We ran PBEsol on L12 FePd3 (Pm-3m) and found that its Fe spin moment is 3.29 μB and its Pd spin moment is 0.35 μB. Measurements on it find an ordered moment of 2.73 μB (Cu3Au type, for Fe, 300 K, neutron diffraction and magnetization) and an ordered moment of 0.51 μB (powder, for Pd, 300 K, neutron diffraction with magnetization).

When filled skutterudite LaFe$_{4}$Sb$_{12}$ is calculated with vdW-DF2, the Fe spin moment is 0.41 μB.

When sodium ferrite (Pna2$_{1}$) is calculated with optB88-vdW, the Fe spin moment is 3.21 μB. In experiments on it, the ordered moment is 4.2 μB (β, for Fe, 290 K).

We ran PBE+D3 on CsCl-type iron monoaluminide and found that its Fe spin moment is 0.70 μB. Measurements on it find an ordered moment of 0 μB (for Fe).

When naquite (iron monosilicide) is calculated with optB86b-vdW, the Fe spin moment is 0.00 μB.

When M-type hexaferrite PbFe$_{12}$O$_{19}$ is calculated with r2SCAN+U, the Fe spin moment is 3.96 μB and the O spin moment is 0.38 μB.

We ran PBE+D3 on magnesium ferrite (Imma) (remark: D3 may have made this false) and found that its Fe spin moment is 3.41 μB. Experiment gives MgFe2O4 (spinel, Fd-3m) an ordered moment of 3.89 μB (for Fe, Fe3+ on tetrahedral A site, 14 mol% Mg on A sites, neutron diffraction).